Simulation summary

BaAlAs2O8 (P-3m1, #164) / r²SCAN / lowest q = 0 optical phonon frequency ν_opt (minus sign if imaginary) -74.79 cm^-1
Cd2HgSeTe2 (Cm, #8) / GGA-PBEsol / lowest q = 0 optical phonon frequency ν_opt (minus sign if imaginary) 26.82 cm^-1
CdHgS2 (I-42d, #122), biaxially strained by +1.5% in the (100) plane / optB88-vdW / lowest q = 0 optical phonon frequency ν_opt (minus sign if imaginary) 23.01 cm^-1
V4Fe (I4/m, #87), at a pressure of 6 GPa / MACE-MPA-0 (machine-learned potential) / lowest q = 0 optical phonon frequency ν_opt (minus sign if imaginary) 195.6 cm^-1
romarchite (tin monoxide), -2% axial strain in the [110] direction / rVV10 / lowest q = 0 optical phonon frequency ν_opt (minus sign if imaginary) 107.5 cm^-1
4H-silicon carbide, +3% shear deformation between [0001] and [1-100] / r²SCAN / lowest q = 0 optical phonon frequency ν_opt (minus sign if imaginary) 199.2 cm^-1
AlLaSn (P4/nmm) / GGA-PBEsol / lowest q = 0 optical phonon frequency ν_opt (minus sign if imaginary) 34.94 cm^-1
Cs2KCoH6 (Fm-3m, #225) / GGA-PBEsol / lowest q = 0 optical phonon frequency ν_opt (minus sign if imaginary) 71.43 cm^-1
HfZr2PbO8 (I-42m, #121) / r²SCAN / lowest q = 0 optical phonon frequency ν_opt (minus sign if imaginary) 41.18 cm^-1 / average high-frequency dielectric constant 5.407 / n∞ (orientational average) 2.325 / extraordinary minus ordinary refractive index -0.153
FrCsPb2F6 (Fm-3m, #225), under biaxial strain of -2.4% in the (111) plane, other dimensions fixed / B3LYP / lowest q = 0 optical phonon frequency ν_opt (minus sign if imaginary) -68.92 cm^-1
HfRuPdGa (I-4m2, #119) / HSE06 / lowest q = 0 optical phonon frequency ν_opt (minus sign if imaginary) 135.6 cm^-1
K2NiF4-type strontium orthotitanate / r²SCAN / lowest q = 0 optical phonon frequency ν_opt (minus sign if imaginary) 117.5 cm^-1 / average high-frequency dielectric constant 4.549 / n∞ (orientational average) 2.133 / extraordinary minus ordinary refractive index -0.052; vs measured: electronic permittivity = 4.5 (powder, infrared reflectivity fit)
Al3BN3Sb (P3m1, #156) / HSE06 / lowest q = 0 optical phonon frequency ν_opt (minus sign if imaginary) 51.64 cm^-1
InAlAsBi (Pmmn, #59) / PET-OMAD-S (machine-learned potential) / lowest q = 0 optical phonon frequency ν_opt (minus sign if imaginary) 28.38 cm^-1
Co2ZrGe2 (I4/mmm, #139), under biaxial strain of +1.6% in the (110) plane, other dimensions fixed / PET-OMat-S (machine-learned potential) / lowest q = 0 optical phonon frequency ν_opt (minus sign if imaginary) 115.5 cm^-1
Ta4AuC2P (P-6m2, #187) / PET-MAD-S 1.6 (machine-learned potential) / lowest q = 0 optical phonon frequency ν_opt (minus sign if imaginary) 66.60 cm^-1